Computed values

Task: estimate the r2SCAN result for B5N3P2 (Imm2, No. 44).
Answer: lowest optical phonon at the zone centre (negative if imaginary) 289.0 cm⁻¹, mean linear thermal expansion coefficient at 300 K 3.246 10⁻⁶/K, mean Grüneisen parameter at 300 K 0.992, heat capacity at constant pressure at 300 K 118.1 J/(mol K) and entropy at 298.15 K 65.56 J/(mol K)

Q: What does r2SCAN give for As3CsMg4 (P4/mmm, No. 123)?
A: The lowest optical phonon at the zone centre (negative if imaginary) is 41.74 cm⁻¹, the mean linear thermal expansion coefficient at 300 K is 19.55 10⁻⁶/K, the thermal expansion coefficient across the c axis at 300 K is 15.31 10⁻⁶/K, the thermal expansion coefficient along the c axis at 300 K is 28.02 10⁻⁶/K, the mean Grüneisen parameter at 300 K is 1.173 and the heat capacity at constant pressure at 300 K is 189.52 J/(mol K).

Q: What does PET-OMAD-S (machine-learned potential) give for AgInS2 (P3m1, No. 156)?
A: The lowest optical phonon at the zone centre (negative if imaginary) is 60.07 cm⁻¹, the mean linear thermal expansion coefficient at 300 K is 15.63 10⁻⁶/K, the thermal expansion coefficient across the c axis at 300 K is 17.15 10⁻⁶/K, the thermal expansion coefficient along the c axis at 300 K is 12.59 10⁻⁶/K, the mean Grüneisen parameter at 300 K is 1.749 and the heat capacity at constant pressure at 300 K is 96.12 J/(mol K).

Task: estimate the r2SCAN result for A15 Nb3Pt.
Answer: lowest optical phonon at the zone centre (negative if imaginary) 56.23 cm⁻¹, mean linear thermal expansion coefficient at 300 K 6.413 10⁻⁶/K, mean Grüneisen parameter at 300 K 1.769, heat capacity at constant pressure at 300 K 99.36 J/(mol K) and entropy at 298.15 K 145.12 J/(mol K)

Task: estimate the r2SCAN result for MoPd (Pmma, No. 51).
Answer: lowest optical phonon at the zone centre (negative if imaginary) 93.90 cm⁻¹, mean linear thermal expansion coefficient at 300 K 8.171 10⁻⁶/K, mean Grüneisen parameter at 300 K 2.278, heat capacity at constant pressure at 300 K 49.00 J/(mol K) and entropy at 298.15 K 64.98 J/(mol K)

Task: estimate the r2SCAN result for NiP2 (Pnnm).
Answer: lowest optical phonon at the zone centre (negative if imaginary) 174.4 cm⁻¹, mean linear thermal expansion coefficient at 300 K 7.297 10⁻⁶/K, mean Grüneisen parameter at 300 K 1.317, heat capacity at constant pressure at 300 K 63.00 J/(mol K) and entropy at 298.15 K 57.45 J/(mol K)
As measured, NiP2 (C2/c) has a standard entropy of 73.3 J/(mol K) (298 K). As measured, NiP2 (cubic pyrite type, Pa-3) has a heat capacity of 66.96 J/(mol K) (ceramic, 303.64 K, calorimetry with 4He cooling).

Task: estimate the PBEsol result for Ge3Mg4Sr (P4/mmm, No. 123).
Answer: lowest optical phonon at the zone centre (negative if imaginary) 68.98 cm⁻¹, mean linear thermal expansion coefficient at 300 K 16.18 10⁻⁶/K, mean Grüneisen parameter at 300 K 1.435, heat capacity at constant pressure at 300 K 192.00 J/(mol K) and entropy at 298.15 K 266.72 J/(mol K)

Task: estimate the PET-OMAD-S (machine-learned potential) result for TaAl (Cmmm) (remark: doubtful).
Answer: lowest optical phonon at the zone centre (negative if imaginary) 225.0 cm⁻¹, mean linear thermal expansion coefficient at 300 K 7.992 10⁻⁶/K, mean Grüneisen parameter at 300 K 1.652, heat capacity at constant pressure at 300 K 45.80 J/(mol K) and entropy at 298.15 K 56.60 J/(mol K)
As measured, TaAl (phase not stated) has a linear thermal expansion coefficient of 11.43 10⁻⁶/K.

Q: What does PET-OMAD-S (machine-learned potential) give for Pt2RhTa (P4/mmm, No. 123)?
A: The lowest optical phonon at the zone centre (negative if imaginary) is 100.1 cm⁻¹, the mean linear thermal expansion coefficient at 300 K is 9.255 10⁻⁶/K, the mean Grüneisen parameter at 300 K is 2.749, the heat capacity at constant pressure at 300 K is 98.44 J/(mol K) and the entropy at 298.15 K is 149.56 J/(mol K).

Task: estimate the PBEsol result for NTaTi3 (Pm-3m, No. 221).
Answer: lowest optical phonon at the zone centre (negative if imaginary) 185.4 cm⁻¹, mean linear thermal expansion coefficient at 300 K 5.625 10⁻⁶/K, mean Grüneisen parameter at 300 K 1.287, heat capacity at constant pressure at 300 K 107.35 J/(mol K) and entropy at 298.15 K 123.70 J/(mol K)

Q: What does PET-OMAD-S (machine-learned potential) give for O4SiSn (Cmmm, No. 65)?
A: The lowest optical phonon at the zone centre (negative if imaginary) is 141.3 cm⁻¹, the mean linear thermal expansion coefficient at 300 K is 4.394 10⁻⁶/K, the mean Grüneisen parameter at 300 K is 1.090, the heat capacity at constant pressure at 300 K is 102.66 J/(mol K) and the entropy at 298.15 K is 85.44 J/(mol K).

Task: estimate the PBEsol result for AlMo (Fd-3m, No. 227).
Answer: lowest optical phonon at the zone centre (negative if imaginary) 191.0 cm⁻¹, mean linear thermal expansion coefficient at 300 K 7.933 10⁻⁶/K, mean Grüneisen parameter at 300 K 1.850, heat capacity at constant pressure at 300 K 45.32 J/(mol K) and entropy at 298.15 K 50.40 J/(mol K)

Q: What does PET-OMAD-S (machine-learned potential) give for AgAs2Ga3Se2 (P-4m2, No. 115)?
A: The lowest optical phonon at the zone centre (negative if imaginary) is 41.53 cm⁻¹, the mean linear thermal expansion coefficient at 300 K is 7.655 10⁻⁶/K, the mean Grüneisen parameter at 300 K is 0.833, the heat capacity at constant pressure at 300 K is 189.84 J/(mol K) and the entropy at 298.15 K is 297.52 J/(mol K).

Q: What does r2SCAN give for InAlSb2 (Pmm2)?
A: The lowest optical phonon at the zone centre (negative if imaginary) is 34.05 cm⁻¹, the mean linear thermal expansion coefficient at 300 K is 4.256 10⁻⁶/K, the mean Grüneisen parameter at 300 K is 0.525, the heat capacity at constant pressure at 300 K is 94.08 J/(mol K) and the entropy at 298.15 K is 154.80 J/(mol K).

Q: What does r2SCAN give for Ca4SeTe3 (Cmmm, No. 65)?
A: The lowest optical phonon at the zone centre (negative if imaginary) is 62.83 cm⁻¹, the mean linear thermal expansion coefficient at 300 K is 15.35 10⁻⁶/K, the mean Grüneisen parameter at 300 K is 1.517, the heat capacity at constant pressure at 300 K is 196.48 J/(mol K) and the entropy at 298.15 K is 311.84 J/(mol K).

Task: estimate the PBEsol result for B4ScV (P6/mmm, No. 191).
Answer: lowest optical phonon at the zone centre (negative if imaginary) 277.9 cm⁻¹, mean linear thermal expansion coefficient at 300 K 5.215 10⁻⁶/K, thermal expansion coefficient across the c axis at 300 K 3.887 10⁻⁶/K, thermal expansion coefficient along the c axis at 300 K 7.870 10⁻⁶/K, mean Grüneisen parameter at 300 K 1.302 and heat capacity at constant pressure at 300 K 91.32 J/(mol K)

Task: estimate the PBEsol result for CCo3Sc (Pm-3m, No. 221).
Answer: lowest optical phonon at the zone centre (negative if imaginary) 153.9 cm⁻¹, mean linear thermal expansion coefficient at 300 K 7.447 10⁻⁶/K, mean Grüneisen parameter at 300 K 1.611, heat capacity at constant pressure at 300 K 105.65 J/(mol K) and entropy at 298.15 K 115.50 J/(mol K)

Q: What does r2SCAN give for GeN2Sr (I-42d, No. 122)?
A: The lowest optical phonon at the zone centre (negative if imaginary) is 128.8 cm⁻¹, the mean linear thermal expansion coefficient at 300 K is 8.489 10⁻⁶/K, the mean Grüneisen parameter at 300 K is 1.283, the heat capacity at constant pressure at 300 K is 77.32 J/(mol K) and the entropy at 298.15 K is 86.20 J/(mol K).

Q: What does r2SCAN give for Be2Cd2SeTe3 (Fmm2, No. 42)?
A: The lowest optical phonon at the zone centre (negative if imaginary) is 63.48 cm⁻¹, the mean linear thermal expansion coefficient at 300 K is 7.932 10⁻⁶/K, the mean Grüneisen parameter at 300 K is 0.878, the heat capacity at constant pressure at 300 K is 183.92 J/(mol K) and the entropy at 298.15 K is 288.32 J/(mol K).

Task: estimate the r2SCAN result for Rh (R-3m, No. 166).
Answer: lowest optical phonon at the zone centre (negative if imaginary) 117.5 cm⁻¹, mean linear thermal expansion coefficient at 300 K 8.337 10⁻⁶/K, thermal expansion coefficient across the c axis at 300 K 8.237 10⁻⁶/K, thermal expansion coefficient along the c axis at 300 K 8.538 10⁻⁶/K, mean Grüneisen parameter at 300 K 2.383 and heat capacity at constant pressure at 300 K 25.03 J/(mol K)
In experiments on Rh (Fm-3m), the linear thermal expansion coefficient is 8.3 10⁻⁶/K (273 to 373 K), the linear thermal expansion coefficient is 8.3 10⁻⁶/K (mean coefficient), the Grüneisen parameter is 2.32 (298 K, thermal expansion) and the heat capacity is 25 J/(mol K) (298.15 K, evaluated compilation). In experiments on Rh (fcc, Fm-3m), the linear thermal expansion coefficient is 8.4 10⁻⁶/K.

Task: estimate the PET-OMAD-S (machine-learned potential) result for BeCd2S2Se (I-4m2, No. 119).
Answer: lowest optical phonon at the zone centre (negative if imaginary) 36.52 cm⁻¹, mean linear thermal expansion coefficient at 300 K 5.450 10⁻⁶/K, mean Grüneisen parameter at 300 K 0.621, heat capacity at constant pressure at 300 K 134.76 J/(mol K) and entropy at 298.15 K 193.50 J/(mol K)

Q: What does r2SCAN give for B4HfTi (P6/mmm, No. 191)?
A: The lowest optical phonon at the zone centre (negative if imaginary) is 224.1 cm⁻¹, the mean linear thermal expansion coefficient at 300 K is 4.837 10⁻⁶/K, the thermal expansion coefficient across the c axis at 300 K is 3.903 10⁻⁶/K, the thermal expansion coefficient along the c axis at 300 K is 6.705 10⁻⁶/K, the mean Grüneisen parameter at 300 K is 1.352 and the heat capacity at constant pressure at 300 K is 92.64 J/(mol K).

Task: estimate the PET-OMAD-S (machine-learned potential) result for CdMg2O3 (P-3m1, No. 164).
Answer: lowest optical phonon at the zone centre (negative if imaginary) 125.7 cm⁻¹, mean linear thermal expansion coefficient at 300 K 11.01 10⁻⁶/K, thermal expansion coefficient across the c axis at 300 K 7.311 10⁻⁶/K, thermal expansion coefficient along the c axis at 300 K 18.40 10⁻⁶/K, mean Grüneisen parameter at 300 K 1.554 and heat capacity at constant pressure at 300 K 122.94 J/(mol K)

Task: estimate the r2SCAN result for TiMo2 (Fmmm).
Answer: lowest optical phonon at the zone centre (negative if imaginary) 159.1 cm⁻¹, mean linear thermal expansion coefficient at 300 K 5.983 10⁻⁶/K, mean Grüneisen parameter at 300 K 1.493, heat capacity at constant pressure at 300 K 71.94 J/(mol K) and entropy at 298.15 K 87.00 J/(mol K)